Simulation summary

- LaIr3B2 [P6/mmm]: r2SCAN density 14.69 g/cm³, cohesive energy 6.99 eV/atom, states at Fermi level 0.32 per eV per atom
- Heusler AgAuZn2: PBEsol, fully quasi-harmonic mean linear thermal expansion at 300 K in the full quasi-harmonic approximation by PBEsol 25.9 10⁻⁶/K
- Tl3SbS3 [R3m]: r²SCAN with spin-orbit coupling spin splitting at the conduction edge in r2SCAN 496 meV, spin splitting at the valence edge in r2SCAN 0.000 meV, Rashba coefficient of the valence edge in r2SCAN 0.02 eV Å, valley splitting of the valence edge in r2SCAN 0.000 meV
- RbKMoO4 [C2/m]: r2SCAN density 3.53 g/cm³, energy above competing phases 6 meV/atom, cohesive energy 4.93 eV/atom
- TlBa2BiO6 [Fm-3m], wavelength: 633, thickness: 200: PBEsol, from the optical spectrum plasma energy of the free electrons 1.58 eV
- K7Ni4S2F7 [Cmmm]: r2SCAN formation energy -2.10 eV per atom
- LiBa2Cd2As3 [P63/mmc]: r²SCAN+rVV10 volume 27.1 Å³ per atom
- CaZrGeO5 [P-1]: HSE06 computed least direct gap 5.68 eV
- BiGa2Al(BO3)4 [C2]: r2SCAN magnetic moment 0.00 μB per atom
- cassiterite (tin(IV) oxide), under an applied pressure of 8 GPa: PBE volume 12.1 Å³ per atom; vs experiment: SnO2 (P42/mnm) at ambient pressure: volume 11.97 Å³/atom (diffraction)
- Ca(ClO2)2 (calcium chlorite) [C2/m], start: r²SCAN: G0W0@r²SCAN least direct gap by G0W0 from r2SCAN 5.71 eV, excess of the least direct gap over the band gap by G0W0 from r2SCAN 0.08 eV
- CsAsS2O8 [P1]: r²SCAN+rVV10 volume 16.5 Å³ per atom